Values from experiment

compound & method & unit-cell volume [Å³] \\
\hline
NbSe2 (2Ha-NbS2 type, P63/mmc, Z = 2, 293 K) & experiment & 128.7 \\
Al2SiO5 (Pnnm, 32 atoms per cell, diffraction) & experiment & 341.9 \\
NaSmP2H4CO7 (P21/c, Z = 4, 100 K, diffraction) & experiment & 674.2 \\
UIr3B2 (CeCo3B2 type, P6/mmm, Z = 1) & experiment & 79.41 \\
Zr (ω (hexagonal), P6/mmm, 3 atoms per cell, metastable after pressure release) & experiment & 68.28 \\
RbCa2Ta3O10 (P4/mmm, 16 atoms per cell, diffraction) & experiment & 223.8 \\
VS (hexagonal, P63/mmc, Z = 2) & experiment & 55.94 \\
H5C6SN3 (Pccn, 120 atoms per cell, 293 K, diffraction) & experiment & 1350 \\
C10H5ClNO (P-1, Z = 2, 93 K, diffraction) & experiment & 365.4 \\
CHO2N5 (P21, Z = 4, 123 K, diffraction) & experiment & 402.4 \\
K3Cs6Sb(GaSb3) (hexagonal, P63/mmc, 28 atoms per cell) & experiment & 1199 \\
CaV4Cu3O12 (Im-3, Z = 2, diffraction) & experiment & 386.5 \\
Ti3SiC2 (MAX phase, P63/mmc, 12 atoms per cell) & experiment & 143.3 \\
AgH8C3N5O2 (P21, 38 atoms per cell, 296 K, diffraction) & experiment & 398 \\
C9H3F5O2 (P-1, Z = 2, 100 K, diffraction) & experiment & 413.4 \\
MgPd (Pm-3m, 2 atoms per cell, diffraction) & experiment & 31.55 \\
Zr5Sb3Ni (Hf5Sn3Cu type, P63/mcm, 18 atoms per cell) & experiment & 363.8 \\
Nd(OH)3 (Y(OH)3 type, P63/m, 14 atoms per cell) & experiment & 133.5 \\
Ir3W (P63/mmc, Z = 2, diffraction) & experiment & 114.8 \\
KYF4 (P32, 108 atoms per cell, 293 K, diffraction) & experiment & 1770 \\
UPHO5 (Cmce, Z = 8, 293 K, diffraction) & experiment & 774.6 \\
Cd3Al2Ge3O12 (garnet, Ia-3d, 160 atoms per cell, X-ray powder diffraction) & experiment & 1758 \\
Th2Au (I4/mcm, Z = 4, diffraction) & experiment & 333.5 \\
NaUH2S2O9 (P3221, Z = 3, 296 K, diffraction) & experiment & 553.4 \\